Simulation summary

crystal & space group & system & experiment & method & remark & result \\
\hline
a-Mg$_{0.4}$Si$_{0.36}$La$_{0.24}$O$_x$N$_y$ (N/(N+O) = 0.26) & - & - & - & a learned potential & - & density ρ 3.999 g/cm3; total atom concentration 75.735 atoms/nm³; coordination number averaged over all cations 5.018 \\
amorphous Hf37Ta31Al25Zr7 oxide & - & - & - & r2SCAN+rVV10 & a learned potential made the glass & density ρ 7.27 g/cm3 \\
ScTiN & No. 164 & - & - & r2SCAN meta-GGA & - & density ρ 4.19 g/cm3; cohesive energy of the solid 5.89 eV per atom; electronic DOS g(E$_F$) 0.605 per eV per atom \\
ZnGa8Al6 & P-3 & - & - & r2SCAN meta-GGA & - & density ρ 4.82 g/cm3 \\
Mn2Hf3MoN3 & P4/nmm & - & - & r2SCAN meta-GGA & - & density ρ 11.37 g/cm3; signed distance to the hull of all other phases (positive above) 20 meV atom⁻¹; cohesive energy of the solid 6.34 eV per atom; electronic DOS g(E$_F$) 0.33 per eV per atom \\
amorphous Pb42Ge25Bi21Nb12 oxide & - & - & - & r2SCAN+rVV10 & a learned potential made the glass & density ρ 7.08 g/cm3 \\
Ba2NiAlN3 & P-1 & - & - & r2SCAN meta-GGA & - & density ρ 4.77 g/cm3; signed distance to the hull of all other phases (positive above) 209 meV atom⁻¹; cohesive energy of the solid 4.52 eV per atom; electronic DOS g(E$_F$) 0.45 per eV per atom \\
Zn$_9$Ge$_8$Ta$_2$O$_{30}$ & No. 146 & - & - & r2SCAN meta-GGA & - & density ρ 6.77 g/cm3; signed distance to the hull of all other phases (positive above) 30 meV atom⁻¹; cohesive energy of the solid 4.90 eV per atom \\
a-Se$_{52.7}$Si$_{15}$Te$_{32.3}$ & - & - & - & a learned potential & - & density ρ 4.282 g/cm3; total atom concentration 29.624 atoms/nm³; average CN 2.348 \\
Cs$_2$H$_4$AsP & No. 44 & - & - & r2SCAN meta-GGA & - & density ρ 3.353 g/cm3; mean nearest-neighbour distance 1.950 Å; unit-cell parameter a 6.193 Å; lattice constant b 10.06 Å; cell parameter along the c axis 5.974 Å; average distance between As and its 2 nearest neighbours 1.530 Å \\
stannite Cu$_2$CdSnSe$_4$ & - & - & density = 5.78 g/cm³ (tetragonal, calculated from lattice parameters, X-ray), a = 5.834 Å (tetragonal) & r2SCAN meta-GGA & - & density ρ 5.691 g/cm3; mean nearest-neighbour distance 2.473 Å; unit-cell parameter a 5.856 Å; cell parameter along the c axis 11.47 Å; average Sn-site bond length (4 nearest neighbors) 2.584 Å \\
VRh & P4/mmm & - & - & r2SCAN meta-GGA & - & density ρ 9.53 g/cm3; signed distance to the hull of all other phases (positive above) 43 meV atom⁻¹; cohesive energy of the solid 5.46 eV per atom; electronic DOS g(E$_F$) 1.04 per eV per atom \\
SrBiO$_3$ & No. 14 & - & - & r2SCAN meta-GGA & - & density ρ 7.39 g/cm3; signed distance to the hull of all other phases (positive above) -3 meV atom⁻¹; cohesive energy of the solid 4.52 eV per atom \\
Hf7Si & P21/m & - & - & r2SCAN meta-GGA & - & density ρ 12.55 g/cm3; signed distance to the hull of all other phases (positive above) 78 meV atom⁻¹; cohesive energy of the solid 6.37 eV per atom; electronic DOS g(E$_F$) 0.59 per eV per atom \\
ordered Sb$_2$Te$_{0.5}$Se$_{2.5}$ & No. 4 & - & - & r2SCAN+rVV10 & - & density ρ 5.67 g/cm3; signed distance to the hull of all other phases (positive above) 27 meV atom⁻¹; cohesive energy of the solid 2.96 eV per atom \\
KNa$_2$AgO$_2$ & No. 58 & - & - & r2SCAN meta-GGA & - & density ρ 3.47 g/cm3; signed distance to the hull of all other phases (positive above) 8 meV atom⁻¹; cohesive energy of the solid 3.05 eV per atom \\
AgScSeS & No. 160 & - & - & r2SCAN+rVV10 & - & density ρ 4.97 g/cm3; signed distance to the hull of all other phases (positive above) 29 meV atom⁻¹; cohesive energy of the solid 4.64 eV per atom \\
ZrGe2N4 & P21/m & - & - & r2SCAN meta-GGA & - & density ρ 5.36 g/cm3; signed distance to the hull of all other phases (positive above) 64 meV atom⁻¹; cohesive energy of the solid 5.31 eV per atom \\
TlAgCdTe3 & Cm & - & - & r2SCAN+rVV10 & - & density ρ 6.44 g/cm3; signed distance to the hull of all other phases (positive above) 56 meV atom⁻¹; cohesive energy of the solid 2.61 eV per atom; electronic DOS g(E$_F$) 0.01 per eV per atom \\
a-Sr$_{0.45}$Si$_{0.39}$Al$_{0.16}$O$_{1.47}$ & - & - & - & a learned potential & - & density ρ 3.492 g/cm3; total atom concentration 66.407 atoms/nm³; coordination number averaged over all cations 5.307 \\
rock-salt AlN & - & under biaxial strain of -2.4% in the (001) plane & unstrained AlN (hexagonal, P63mc): density = 3.255 g/cm³ (298 K) & r2SCAN meta-GGA & - & density ρ 4.256 g/cm3; mean nearest-neighbour distance 1.970 Å; shortest N–X distance (X in the first shell) 1.970 Å; longest N bond length in the first coordination shell 2.059 Å; strain component in the direction normal to (001) 2.006 % \\
SrCl2F8 & I422 & - & - & r2SCAN+rVV10 & - & density ρ 3.03 g/cm3; signed distance to the hull of all other phases (positive above) 36 meV atom⁻¹; cohesive energy of the solid 2.73 eV per atom \\
MgGeO$_2$ & No. 186 & - & - & r2SCAN+rVV10 & - & density ρ 3.913 g/cm3; mean nearest-neighbour distance 1.983 Å; unit-cell parameter a 3.233 Å; cell parameter along the c axis 12.09 Å; average first-shell bond length around the O site 2.004 Å \\
CdCN$_2$ & No. 122 & - & - & r2SCAN+rVV10 & - & density ρ 3.94 g/cm3; signed distance to the hull of all other phases (positive above) 82 meV atom⁻¹; cohesive energy of the solid 4.62 eV per atom \\
M-DyNbO$_4$ & - & - & b = 11 Å (diffraction, on the paper's own axes) & DFT (PBEsol) & - & density ρ 7.285 g/cm3; mean nearest-neighbour distance 1.954 Å; unit-cell parameter a 7.001 Å; lattice constant b 10.92 Å; cell parameter along the c axis 5.058 Å; ∠(a, c) of the conventional cell 131.1 deg \\
B$_{14}$Co$_{70}$Hf$_{16}$ amorphous alloy & - & - & - & r2SCAN meta-GGA & a learned potential made the glass & density ρ 10.182 g/cm3; E$_{form}$ -0.080 eV per atom \\
Ag3AsSe4 & Pmn21 & - & - & r2SCAN meta-GGA & - & density ρ 5.86 g/cm3; signed distance to the hull of all other phases (positive above) 25 meV atom⁻¹; cohesive energy of the solid 2.81 eV per atom \\
Zr$_2$Ge$_3$ & No. 43 & - & - & r2SCAN meta-GGA & - & density ρ 7.09 g/cm3; signed distance to the hull of all other phases (positive above) 115 meV atom⁻¹; cohesive energy of the solid 5.21 eV per atom; electronic DOS g(E$_F$) 0.29 per eV per atom \\
Ta3B & R-3c & - & - & r2SCAN meta-GGA & - & density ρ 14.50 g/cm3; cohesive energy of the solid 7.66 eV per atom; electronic DOS g(E$_F$) 0.825 per eV per atom \\
YNi9Si3 & C2/m & - & - & r2SCAN meta-GGA & - & density ρ 7.61 g/cm3; signed distance to the hull of all other phases (positive above) 62 meV atom⁻¹; cohesive energy of the solid 5.08 eV per atom; electronic DOS g(E$_F$) 0.64 per eV per atom \\
PdTeBr & No. 12 & - & - & r2SCAN+rVV10 & - & density ρ 6.600 g/cm3; mean nearest-neighbour distance 2.555 Å; unit-cell parameter a 13.21 Å; lattice constant b 3.705 Å; cell parameter along the c axis 7.622 Å; ∠(a, c) of the conventional cell 122.1 deg \\
CuCdAlTe$_3$ & No. 8 & - & - & r2SCAN+rVV10 & - & density ρ 5.52 g/cm3; signed distance to the hull of all other phases (positive above) 16 meV atom⁻¹; cohesive energy of the solid 3.21 eV per atom \\